Simulation summary

RuAl (ruthenium aluminide) in No. 156; GGA-PBEsol; phonon-induced electrical resistivity parallel to the basal plane at room temperature 27.83 μΩ cm; phonon resistivity ρph parallel to c at room temperature 50.67 μΩ cm; e-ph coupling constant 0.453; mean free path le of conduction electrons at room temperature 4.705 nm [experiment: RuAl (Pm-3m): resistivity 14.3 μΩ cm (polycrystal, 300 K, van der Pauw)]
Co6FeMn in No. 123; GGA-PBE; average DOS within approximately ±0.2 eV of the Fermi level 1.415 states/eV per atom; spin polarization near EF -21.76 %; maximum atom-resolved spin moment 2.539 Bohr magnetons